DFT results

Hf3 Ta1 Zn2 (P4/mmm, tetragonal) by r²SCAN => ħω_p (intraband, unscreened) 4.14 eV, minimum unscreened ħω_p over polarizations 1.71 eV, first (lowest) plasmon energy 16.85 eV, absorptance averaged over the solar spectrum in the opaque limit 44 %, light transmittance τv of a 10 nm layer 23 %, width of the photon-energy range with hyperbolic dispersion 0.00 eV
Al2 P1 Sb1 (P4̄m2, tetragonal), hole carriers by r2SCAN + spin-orbit coupling (remark: The undoped crystal's own electrons and holes change the coefficient by 10 μV/K or more up to 10¹⁸ per cm³ at 900 K, and the second set's often at heavier doping and lower temperature too. Those values hang on the gap, and on giving electrons and holes the same relaxation time. r2SCAN usually makes a gap too narrow. HSE06 gives these bands a gap of 1.05 eV) => maximum power factor divided by relaxation time at 300 K 15 ×10¹⁰ W/(m K² s), maximum power factor divided by relaxation time at 600 K 52 ×10¹⁰ W/(m K² s), maximum power factor divided by relaxation time at 900 K 92 ×10¹⁰ W/(m K² s)
Pd₇Se₄(110)/Cu₂ZnGeSe₄(101) interface by r2SCAN+rVV10 (remark: this method failed a lab check: work of separation) => work of separation per unit area 1.36 J/m²
Hf1 N2 Zr1 (P3m1, trigonal) by LAK => average DOS within approximately ±0.4 eV of the Fermi level 0.289 states/eV per atom
Ag1 Ca2 Ge4 Pt3 (P4̄m2, tetragonal) by r²SCAN => number of 5d electrons per platinum atom in filled states 9.0, occupied Pt 5d band centre relative to EF -3.93 eV, number of 4d electrons per silver atom in filled states 9.7, occupied Ag 4d band centre relative to EF -5.55 eV, number of 4s electrons per germanium atom in filled states 1.5, occupied Ge 4s band centre relative to EF -9.09 eV
Ag2 In2 Mg1 Sr1 (P3̄m1, trigonal), +1% biaxial strain in the (0001) plane by r²SCAN => lattice strain Δd/d0 of the (0001) planes -0.537 %
Ga1 Nb1 Zr1 (P4/nmm, tetragonal) by r²SCAN (remark: elastically unstable) => elastic stiffness constant C11 156 GPa, elastic stiffness constant C12 163 GPa, elastic stiffness constant C13 79.1 GPa, elastic stiffness constant C33 282 GPa, elastic stiffness constant C44 74.3 GPa, elastic stiffness constant C66 110 GPa
NbVAs2 (Pnma) by r²SCAN => magnetic transition temperature (MFA) 732 K, magnon band width 258 meV
C12H10CdN2O8 (P2/c), C vacancy, site 4g at 0.44 0.29 0.53, in equilibrium with the phases into which the crystal would decompose by r2SCAN+rVV10 with HSE06 band edges => E_form at the VBM (q = 0) 0.51 eV, E_form at the VBM (q = -1) 4.24 eV
Cs2IrI2Br4 (I4/mmm) by r2SCAN+rVV10 => mean atomic volume 35 A^3/atom
Ba2 Nb1 O6 Zr1 (P4/mmm, tetragonal) by N12 => average DOS within approximately ±0.2 eV of the Fermi level 0.262 states/eV per atom
Cu1 O1 Se1 Y1 (P4/nmm, tetragonal) by GGA-PBEsol => εs 19
monoclinic GaTe by vdW-DF-cx => mean atomic volume 30 A^3/atom; vs observed: volume 29.94 Å³/atom (diffraction)
Ba2 Pd1 Rh1 (P2₁/m, monoclinic) by r²SCAN => number of 5p electrons per barium atom in filled states 6.0, occupied Ba 5p band centre relative to EF -13.93 eV, number of 4d electrons per rhodium atom in filled states 8.8, occupied Rh 4d band centre relative to EF -1.65 eV, number of 4d electrons per palladium atom in filled states 9.5, occupied Pd 4d band centre relative to EF -2.85 eV
F1 Pt1 S4 (P1̄, triclinic) by r2SCAN+rVV10 => elastic stiffness constant C44 6.3 GPa, elastic stiffness constant C55 2.5 GPa, elastic stiffness constant C66 43.7 GPa, elastic stiffness constant C14 -2.0 GPa, elastic stiffness constant C15 -0.6 GPa, elastic stiffness constant C16 -2.4 GPa
Cd1 Mg1 Te2 (P4̄m2, tetragonal), Cd_Te center, in the growth that favours it most by r2SCAN+rVV10 with HSE06 band edges (remark: further charges may be stable) => E_form (EF at midgap) 2.60 eV